- KCdSbCl₆ (P312), (0001) biaxial strain, ε = -3%: HSE06 calculated min. direct gap 4.366 eV, total energy per atom referenced to zero strain 6.166 meV/atom, average in-plane normal stress (+ tensile, − compressive) -1.021 GPa
- RbLiCd₃O₄ (Cm), uniaxially strained by +1% along [010], zero transverse strain: GW (G₀W₀@HSE06) calculated min. direct gap 2.303 eV
- C₁₈H₄Br₄N₄S₄ (P1̄): HSE06+D3(BJ) calculated min. direct gap 2.068 eV
- C₄H₈N₁₀O₈ (P1̄), (010) biaxial strain, ε = +1.6%: ωB97X calculated min. direct gap 8.704 eV
- Ag₂HgSiSe₄ (I4̄2m): HSE06 calculated min. direct gap 0.965 eV
- BaMgAg2As2O8 (P-3), on the lattice of BaMgAg2V2O8: PBEsol calculated min. direct gap 2.005 eV
- ordered Ge₀.₂₅Si₀.₇₅C (P4̄m2), +3% axial strain in the [001] direction: mBJ calculated min. direct gap 2.513 eV
- arsenic sulfoiodide (P2₁/m), keeping the AsSBr lattice: PBEsol+D3 calculated min. direct gap 1.177 eV
- ordered BaSe₀.₂₅Te₀.₇₅ (Pmmm), at 3 GPa: LDA calculated min. direct gap 1.144 eV
- MgZnTe2 (R3m), +1.5% biaxial strain in the (0001) plane, other dimensions held: LDA calculated min. direct gap 1.017 eV
- HfO2 (Pmn21): HSE06 calculated min. direct gap 5.807 eV; vs expt.: HfO2 (monoclinic, P21/c): smallest direct gap 5.61 eV (powder, 300 K, diffuse reflectance)
- HgZn4S3Te2 (Cm), (010) surface, 4.1 Å film: HISS calculated min. direct gap 3.508 eV